Calculated properties

[PET-OMAD-S (machine-learned potential)] cubic Al₄Sb₃P in P4̄3m, No. 215: cell volume per atom = 26.7 A^3/atom
[PET-OMat-S (machine-learned potential)] Mo2N in P42/mnm: cell volume per atom = 12.5 A^3/atom; vs experimental value: Mo2N (I41/amd): volume 11.76 Å³/atom (diffraction)
[PBE] rhombohedral MgCN₂ in R3̄m, No. 166: cell volume per atom = 11.3 A^3/atom
[r2SCAN+rVV10] Au4TiTe4 in P-43m: cell volume per atom = 27.4 A^3/atom
[r²SCAN] monoclinic Pb₃Cs₄F₁₀ in Pc, No. 7: cell volume per atom = 23.2 A^3/atom
[GFN1-xTB (tight binding)] alpha-Sn in Fd3̄m, No. 227, -1.5% biaxial strain parallel to (001): cell volume per atom = 34.1 A^3/atom; vs experimental value: unstrained Sn (Fd-3m): volume 34.19 Å³/atom (diffraction)
[HSE06] orthorhombic Au₂LiCl₃ in C222₁, No. 20: cell volume per atom = 27.3 A^3/atom
[r2SCAN+U+rVV10] orthorhombic InFeZnO₄ in Imma, No. 74: cell volume per atom = 11.6 A^3/atom
[PBE] orthorhombic CoTbSi₂ in Cmcm, No. 63: cell volume per atom = 16.2 A^3/atom; vs experimental value: volume 16.27 Å³/atom (diffraction)
[r2SCAN+rVV10] YCl3 in C2/m: cell volume per atom = 30.0 A^3/atom; vs experimental value: volume 31.05 Å³/atom (diffraction)
[r²SCAN] hexagonal GaIrV₄C₂ in P6̄m2, No. 187: cell volume per atom = 11.5 A^3/atom
[r²SCAN] cubic ZnNi₆MgN₂ in Fm3̄m, No. 225: cell volume per atom = 10.6 A^3/atom
[PBEsol] tetragonal AlNiRuMo in P4mm, No. 99: cell volume per atom = 13.1 A^3/atom
[r²SCAN] orthorhombic Sn₃O₄ in Pnma, No. 62: cell volume per atom = 20.6 A^3/atom
[r²SCAN] orthorhombic NbRhO₄ in Cmmm, No. 65: cell volume per atom = 11.1 A^3/atom
[r2SCAN+rVV10] tetragonal SnSrCs₂Br₆ in I4/m, No. 87: cell volume per atom = 39.1 A^3/atom
[PBE] orthorhombic ZrSrSe₃ in Pnma, No. 62: cell volume per atom = 26.4 A^3/atom
[r²SCAN] monoclinic AgMgS₂O₈ in C2/m, No. 12: cell volume per atom = 12.3 A^3/atom
[r²SCAN] monoclinic RuSrSiO₅ in C2/c, No. 15: cell volume per atom = 12.3 A^3/atom
[r2SCAN+rVV10] cubic NiTe in F4̄3m, No. 216: cell volume per atom = 22.5 A^3/atom; vs experimental value: NiTe (P63/mmc): volume 18.15 Å³/atom (diffraction)
[SevenNet-l3i5 (machine-learned potential)] antiperovskite AlSc₃C: cell volume per atom = 18.4 A^3/atom
[r²SCAN] Rh2CoSn in I4/mmm: cell volume per atom = 14.7 A^3/atom
[r²SCAN] cubic SrCsF₃ in Im3̄, No. 204: cell volume per atom = 21.5 A^3/atom
[r²SCAN] MgRh3SiB in P-62m: cell volume per atom = 12.5 A^3/atom
[PET-OMat-S (machine-learned potential)] orthorhombic NiCoIrNb in Pmmm, No. 47: cell volume per atom = 13.3 A^3/atom
[r2SCAN+rVV10] tetragonal BiNa₃S₄ in P4̄2₁c, No. 114: cell volume per atom = 23.2 A^3/atom
[PET-MAD-S 1.6 (machine-learned potential)] hcp Re, -1.2% biaxial strain parallel to (0001): cell volume per atom = 14.5 A^3/atom; vs experimental value: unstrained Re (P63/mmc): volume 14.71 Å³/atom (diffraction)
[r2SCAN+rVV10] rhombohedral PdCs₂I₃Cl₃ in R3m, No. 160: cell volume per atom = 35.0 A^3/atom
[PBEsol] rock-salt ScN: cell volume per atom = 11.2 A^3/atom; vs experimental value: volume 10.94 Å³/atom (diffraction)
[PBEsol] cubic Mg₂Si in Fm3̄m, No. 225, +2% axial strain in the [111] direction: cell volume per atom = 21.4 A^3/atom; vs experimental value: unstrained Mg2Si (Fm-3m): volume 21.34 Å³/atom (diffraction)
[r²SCAN] orthorhombic Ta₂PbCs₂O₇ in Imm2, No. 44: cell volume per atom = 16.5 A^3/atom
[PET-MAD-S 1.6+D3(BJ) (machine-learned potential)] zinc-blende AlP: cell volume per atom = 20.2 A^3/atom